How well do first-principles methods describe otavite (CdCO3)?

Formation energy
- calculated, PET-MAD (a learned potential that was trained on r2SCAN), at its own relaxed structure and not DFT's: -1.513 eV/atom
- calculated, DFT-r2SCAN: -1.508 eV/atom
- calculated, rev-vdW-DF2: -1.445 eV/atom
- calculated, RPA, on the r2SCAN structure: -1.49 eV/atom
- calculated, DFT-PBE: -1.35 eV/atom
- calculated, HSEsol: -1.474 eV/atom
- calculated, vdW-DF2: -1.461 eV/atom
- calculated, DFT-HSE06: -1.422 eV/atom
- calculated, MS2: -1.344 eV/atom
- calculated, DFT (LDA): -1.612 eV/atom
- calculated, MACE-MPA-0 (machine-learned potential): -1.524 eV/atom
- calculated, DFT-PBEsol: -1.42 eV/atom
- calculated, optB88-vdW: -1.49 eV/atom
- calculated, vdW-DF3-opt2: -1.472 eV/atom
- expt.: -750.6 kJ/mol, or -1.556 eV/atom (formation enthalpy, otavite, 298 K)
- expt.: -754 kJ/mol, or -1.56 eV/atom (formation enthalpy, trigonal)
- expt.: -178.2 kcal/mol, or -1.546 eV/atom (formation enthalpy, 298 K)

Lattice constant c
- calculated, RPBE: 17.1 Å
- calculated, revTPSS: 16.41 Å
- calculated, PBE0: 16.48 Å
- calculated, DFT (LDA): 15.74 Å
- calculated, optB86b-vdW: 16.19 Å
- calculated, DFT-PBEsol: 16.18 Å
- calculated, DFT-PBE: 16.63 Å
- calculated, DFT-r2SCAN: 16.29 Å
- calculated, revPBE: 16.99 Å
- calculated, SCAN: 16.24 Å
- calculated, vdW-DF3-opt2: 16.15 Å
- calculated, r2SCAN+rVV10: 16.11 Å
- calculated, DFT-HSE06: 16.5 Å
- calculated, rVV10: 16.31 Å
- expt.: 16.298 Å (calcite type (otavite), 299 K, X-ray diffraction)
- expt.: 16.295 Å (powder XRD)
- expt.: 16.296 Å (X-ray powder diffraction)

Entropy at 300 K
- calculated, DFT-PBEsol: 98 J/(K mol CdCO3)
- calculated, DFT-r2SCAN: 96.5 J/(K mol CdCO3)
- calculated, PET-OMAD-S (machine-learned potential): 97.95 J/(K mol CdCO3)
- expt.: 105.4 J/(mol K) (standard entropy, 298 K)

Lattice constant a
- calculated, DFT-r2SCAN: 4.963 Å
- calculated, revTPSS: 4.965 Å
- calculated, DFT-PBEsol: 4.96 Å
- calculated, vdW-DF3-opt2: 4.971 Å
- calculated, vdW-DF-cx: 4.961 Å
- calculated, MS2: 4.937 Å
- calculated, PBE0: 4.938 Å
- calculated, r2SCAN+D3: 4.941 Å
- calculated, rVV10: 5.013 Å
- calculated, vdW-DF2: 5.067 Å
- calculated, DFT (LDA): 4.9 Å
- calculated, RPBE: 5.048 Å
- calculated, DFT-PBE: 5.013 Å
- calculated, B3LYP: 4.979 Å
- expt.: 4.92 Å (X-ray powder diffraction)
- expt.: 4.96 Å (G0_1 type)

Highest zone-center phonon (calculated without LO-TO splitting)
- calculated, DFT (LDA): 1420 cm⁻¹
- calculated, DFT-PBEsol: 1389 cm⁻¹
- calculated, PBEsol+D3(BJ)-ATM: 1393 cm⁻¹
- calculated, DFT-PBE: 1354 cm⁻¹
- calculated, DFT-r2SCAN: 1404 cm⁻¹
- calculated, RPBE: 1346 cm⁻¹
- calculated, MACE-MPA-0 (machine-learned potential): 1350 cm⁻¹
- calculated, PET-OMAD-S (machine-learned potential): 1378 cm⁻¹
- calculated, DFT-HSE06: 1444 cm⁻¹
- expt.: 1393 cm⁻¹ (powder, Raman at ambient conditions)

Heat capacity at 300 K
- calculated, PBEsol, quasi-harmonic to first order, at constant pressure, with the electrons' part, if any: 82 J/(K mol CdCO3)
- calculated, DFT-r2SCAN: 80.9 J/(K mol CdCO3)
- calculated, PET-OMAD-S (machine-learned potential): 82.25 J/(K mol CdCO3)
- calculated, DFT-PBEsol: 81.85 J/(K mol CdCO3)
- expt.: 82 J/(mol K) (heat capacity, 298 K)
- expt.: 82.39 J/(mol K) (heat capacity, G0_2 (calcite type), 298.15 K)

Volume
- calculated, LAK: 11.78 Å³/atom
- calculated, r2SCAN+rVV10: 11.33 Å³/atom
- calculated, DFT-PBE: 12.06 Å³/atom
- calculated, vdW-DF-cx: 11.46 Å³/atom
- calculated, PBEsol+D3(BJ): 11.29 Å³/atom
- calculated, rVV10: 11.83 Å³/atom
- calculated, DFT-PBEsol: 11.49 Å³/atom
- calculated, DFT (LDA): 10.95 Å³/atom
- calculated, PET-OMat-S (machine-learned potential): 12.07 Å³/atom
- calculated, PBE+D3(BJ): 11.69 Å³/atom
- calculated, HSE06+D3: 11.4 Å³/atom
- calculated, DFT-r2SCAN: 11.5 Å³/atom
- calculated, PBE0: 11.6 Å³/atom
- calculated, DFT-HSE06: 11.62 Å³/atom
- expt.: 11.39 Å³/atom (diffraction)

Density
- calculated, DFT-PBE: 4.746 g/cm³
- calculated, DFT-PBEsol: 4.984 g/cm³
- calculated, optB86b-vdW: 4.95 g/cm³
- calculated, PBE0: 4.94 g/cm³
- calculated, r2SCANh: 5.01 g/cm³
- calculated, DFT-HSE06: 4.93 g/cm³
- calculated, DFT-r2SCAN: 4.98 g/cm³
- calculated, r2SCAN+rVV10: 5.05 g/cm³
- expt.: 4.96 g/cm³ (otavite, synthetic)
- expt.: 5.03 g/cm³ (otavite)
- expt.: 5.0265 g/cm³ (calcite type (otavite), 299 K, X-ray diffraction)
- expt.: 5.026 g/cm³ (hexagonal)

Thermal expansion at 300 K
- calculated, PBEsol, quasi-harmonic to first order: 8.3 10⁻⁶/K
- calculated, PET-OMAD-S (machine-learned potential): 10.24 10⁻⁶/K
- calculated, DFT-r2SCAN: 7.372 10⁻⁶/K
- calculated, DFT-PBEsol: 8.248 10⁻⁶/K
- expt.: -5.6 10⁻⁶/K (otavite, along a, 293 to 593 K)
- expt.: 18.98 10⁻⁶/K (calcite type, along c, 298 K)

Bulk modulus
- calculated, r2SCAN+D3, Reuss's bound, as under hydrostatic pressure: 103 GPa
- calculated, DFT-PBE: 89.31 GPa
- calculated, BLYP, Reuss's bound, as under hydrostatic pressure: 79.1 GPa
- calculated, DFT-HSE06: 100 GPa
- calculated, RPBE: 75.9 GPa
- calculated, DFT-r2SCAN: 106 GPa
- calculated, rev-vdW-DF2: 99 GPa
- calculated, DFT (LDA): 118 GPa
- calculated, vdW-DF-cx: 101 GPa
- calculated, PBEsol, Reuss's bound, as under hydrostatic pressure: 95.8 GPa
- calculated, HSE06+D3, Reuss's bound, as under hydrostatic pressure: 101 GPa
- calculated, DFT-PBEsol: 103.2 GPa
- calculated, r2SCANh, Reuss's bound, as under hydrostatic pressure: 102 GPa
- calculated, r2SCAN, Reuss's bound at 300 K: 95.2 GPa
- expt.: 97 GPa (calcite structure, powder, 300 K, high-pressure energy-dispersive XRD)